Simulation summary

| crystal | space group | case | functional | remark | result | experiment |
|---|---|---|---|---|---|---|
| GaAlSb₂ | P4̄m2 | P-4m2 order with 22% unlike pairs | HSE | - | length of lattice vector a 4.351 Å; lattice parameter c 18.46 Å; ρ 4.848 g/cm3; average nearest-neighbor distance 2.664 Å | - |
| ErAu₂ | I4/mmm | - | HSEsol | - | length of lattice vector a 3.644 Å; lattice parameter c 8.870 Å | a = 3.662, c = 8.92 Å (diffraction) |
| SeOCl₂ | P2₁/m | - | r2SCAN+D3(BJ) | doubtful | length of lattice vector a 4.234 Å | - |
| Mo₂Re₂S₃Te₅ | P3m1 | at 1.5 GPa | r2SCAN+rVV10 | - | length of lattice vector a 3.398 Å; lattice parameter c 26.12 Å; ρ 8.257 g/cm3; average nearest-neighbor distance 2.578 Å; minimum first-shell coordination distance d_min of Te 2.678 Å; distance from Te to its farthest first-shell neighbor 2.710 Å | - |
| B₂AsSb | P4̄m2 | - | r²SCAN | - | length of lattice vector a 3.549 Å; lattice parameter c 5.044 Å; ρ 5.706 g/cm3; average nearest-neighbor distance 2.149 Å; minimum first-shell coordination distance d_min of As 2.119 Å; distance from As to its farthest first-shell neighbor 2.119 Å | - |
| TiSiC2 | P3m1 | at 12 GPa | HSE | - | length of lattice vector a 3.195 Å; lattice parameter c 4.912 Å; ρ 3.822 g/cm3; average nearest-neighbor distance 1.879 Å; minimum first-shell coordination distance d_min of C 1.845 Å; distance from C to its farthest first-shell neighbor 2.064 Å | - |
| In₂AgAu₃Sn₃ | P3m1 | - | r²SCAN | - | length of lattice vector a 4.667 Å; lattice parameter c 11.26 Å; ρ 10.04 g/cm3; average nearest-neighbor distance 2.805 Å | - |
| Sr₂TeI₂ | P3̄m1 | Se substituting for Te, 1 in 7 | r2SCAN+D3(BJ) | - | length of lattice vector a 4.713 Å; lattice parameter c 10.83 Å; average distance from the impurity site to the 6 nearest atoms 3.217 Å; per-atom volume change ΔV/V0 -1.195 % | - |
| LaFCl₂ | R3m | +1% uniaxial strain along [1-100] | HSE06+D3 | - | length of lattice vector a 4.186 Å; lattice parameter c 19.58 Å; ρ 3.865 g/cm3; average nearest-neighbor distance 2.688 Å; minimum first-shell coordination distance d_min of Cl 2.972 Å; distance from Cl to its farthest first-shell neighbor 3.012 Å | - |
| TiMoReSe₆ | Cm | -1.2% biaxial strain in the (010) plane | r2SCAN+rVV10 | - | length of lattice vector a 15.97 Å; unit-cell parameter b 3.351 Å; lattice parameter c 7.409 Å; ρ 7.256 g/cm3; average nearest-neighbor distance 2.515 Å; minimum first-shell coordination distance d_min of Re 2.506 Å | - |
| Hf₂CrN₃ | Immm | - | r²SCAN | - | length of lattice vector a 3.125 Å; unit-cell parameter b 4.481 Å; lattice parameter c 9.360 Å; ρ 11.43 g/cm3; average nearest-neighbor distance 2.173 Å; minimum first-shell coordination distance d_min of Cr 2.174 Å | - |
| rock-salt BaTe | Fm-3m | - | r2SCAN-L | - | length of lattice vector a 7.031 Å | a = 6.986 Å (NaCl type) |
| Lu₃ScO₆ | R3̄ | - | r²SCAN | - | length of lattice vector a 9.297 Å; lattice parameter c 10.82 Å | - |
| Cd2ZnS3 | P63mc | - | r²SCAN | - | length of lattice vector a 4.028 Å; lattice parameter c 19.98 Å; ρ 4.572 g/cm3; average nearest-neighbor distance 2.438 Å | - |
| CaF2-type NiSi₂ | - | - | r²SCAN | - | length of lattice vector a 5.384 Å | a = 5.406 Å (cubic Fm-3m, diffraction) |
| Zr₅Ge₃ | P6₃/mcm | at 6 GPa | r²SCAN | - | length of lattice vector a 7.973 Å; lattice parameter c 5.525 Å; ρ 7.359 g/cm3; average nearest-neighbor distance 2.734 Å; minimum first-shell coordination distance d_min of Zr 2.724 Å; distance from Zr to its farthest first-shell neighbor 3.488 Å | Zr5Ge3 (Mn5Si3 type, P63/mcm) at ambient pressure: density = 7.29 g/cm³ (x-ray density); Zr5Ge3 (hexagonal Mn5Si3-type, P63/mcm) at ambient pressure: a = 8.049, c = 5.613 Å (powder, XRD Rietveld refinement) |
| Ga2BP3 | P3m1 | +2.4% uniaxial strain along [0001] | r²SCAN | - | length of lattice vector a 3.632 Å; lattice parameter c 9.247 Å; ρ 3.823 g/cm3; average nearest-neighbor distance 2.174 Å; minimum first-shell coordination distance d_min of P 1.985 Å; distance from P to its farthest first-shell neighbor 2.392 Å | - |
| Ti₂PtPdGa₂ | P6̄m2 | Ge substituting for Ga (next to 3 Pd, 2 Pt and 6 Ti), 1 in 12 | r²SCAN | - | length of lattice vector a 4.382 Å; lattice parameter c 5.476 Å; average distance from the impurity site to the 11 nearest atoms 2.756 Å; per-atom volume change ΔV/V0 0.311 % | - |
| Sc₃TaCo₄ | P4/mmm | -2% biaxial strain in the (001) plane | r²SCAN | - | length of lattice vector a 3.012 Å; lattice parameter c 12.89 Å; ρ 7.831 g/cm3; average nearest-neighbor distance 2.614 Å; minimum first-shell coordination distance d_min of Ta 2.548 Å; distance from Ta to its farthest first-shell neighbor 2.548 Å | - |
| In₄Sn₄Bi₃Sb | P4̄3m | at 0.5 GPa | r²SCAN | - | length of lattice vector a 7.336 Å; ρ 7.077 g/cm3; average nearest-neighbor distance 3.154 Å; minimum first-shell coordination distance d_min of Bi 3.201 Å; distance from Bi to its farthest first-shell neighbor 3.201 Å; ΔV/V0 -1.289 % | - |
| B2 HoRh | - | - | HSE | - | length of lattice vector a 3.382 Å | a = 3.377 Å (diffraction) |
| Sc₆Sb₂P | P6̄2m | In substituting for Sb, 25% In | r²SCAN | - | length of lattice vector a 7.651 Å; lattice parameter c 3.844 Å; average distance from the impurity site to the 9 nearest atoms 3.040 Å; per-atom volume change ΔV/V0 0.442 % | - |
| PoCl | C2/m | - | r2SCAN+D3(BJ) | - | length of lattice vector a 13.71 Å; unit-cell parameter b 4.249 Å; lattice parameter c 10.36 Å; ρ 6.561 g/cm3; average nearest-neighbor distance 2.746 Å; β angle of the conventional unit cell 124.9 ° | - |
| MgPt₂Al | P4/mmm | - | r²SCAN | - | length of lattice vector a 2.906 Å; lattice parameter c 7.092 Å | - |